Simulation summary

LaSc$_2$Zn$_9$ intermetallic (R-3m) by DFT (r2SCAN) → volume 17.2 Å^3/atom
ZnS (zinc sulfide) (P4$_2$/mnm) by PET-OMAD-S+D3(BJ) (machine-learned potential) → volume 19.6 Å^3/atom [measured: ZnS (16-layer polytype, P63mc): volume 19.78 Å³/atom (diffraction)]
EuHfSb2 (R-3m) by r²SCAN+rVV10 → volume 28.3 Å^3/atom
KRbH$_2$F$_4$ (I422) by r²SCAN+D3(BJ)-ATM → volume 14.2 Å^3/atom
YNiC (yttrium nickel carbide) (P4$_2$/mmc) by DFT (r2SCAN) → volume 15.1 Å^3/atom
Ta$_2$V$_{11}$ intermetallic (R-3m) by DFT (r2SCAN) → volume 14.5 Å^3/atom
NaAlSi$_6$O(CN$_2$)$_4$N$_6$ (P2$_1$) by DFT (r2SCAN) → volume 13.4 Å^3/atom
Al (Fm-3m), -2.4% uniaxial strain along [111] by PET-OMat-S (machine-learned potential) → volume 16.3 Å^3/atom [measured: unstrained Al (Fm-3m): volume 16.60 Å³/atom (diffraction)]
CrNi$_9$Al$_2$ intermetallic (P4/mmm) by DFT (r2SCAN) → volume 10.9 Å^3/atom
C$_3$H$_3$IN$_2$O$_3$ (P2$_1$/m), at 4.5 GPa by MACE-MPA-0+D3(BJ) (machine-learned potential) → volume 11.2 Å^3/atom
Sr$_3$Zn$_3$BiAs$_2$H$_3$ (R3), at 10 GPa by DFT-PBEsol → volume 16.4 Å^3/atom
Sr2Pd3AgAs4 (P-4m2) by DFT (r2SCAN) → volume 20.4 Å^3/atom
Ba8CuN2 (C2/m) by r²SCAN+rVV10 → volume 50.7 Å^3/atom
Mg$_2$Pb$_4$S$_3$Se$_3$ (Cm) by HISS → volume 24.8 Å^3/atom
Sc$_4$Ir$_2$Rh intermetallic (R-3m) by r²SCAN+rVV10 → volume 18.4 Å^3/atom
SrCaSn intermetallic (Pnma) by DFT (r2SCAN) → volume 35.0 Å^3/atom [measured: volume 35.12 Å³/atom (diffraction)]
CdSnGe$_2$O$_6$ (R3) by r²SCAN+rVV10 → volume 13.2 Å^3/atom
SrAu$_{12}$Al$_6$ intermetallic (R-3m) by DFT (r2SCAN) → volume 18.7 Å^3/atom
Na$_5$Sm$_4$Si$_4$O$_{16}$F (I-4) by DFT (r2SCAN) → volume 12.6 Å^3/atom
SrAs2 (P21/m) by HSEsol → volume 24.9 Å^3/atom
Cu5In (P4/mmm) by DFT (r2SCAN) → volume 13.1 Å^3/atom
Mo$_3$S$_4$SeTe (Cm), at 6 GPa by GFN1-xTB (tight binding) → volume 17.2 Å^3/atom
CsCl-type RhIn by DFT (LDA) → volume 15.8 Å^3/atom [measured: volume 16.32 Å³/atom (diffraction)]
Sc$_5$Si$_4$ (scandium silicide) (C2/m) by DFT (r2SCAN) → volume 18.8 Å^3/atom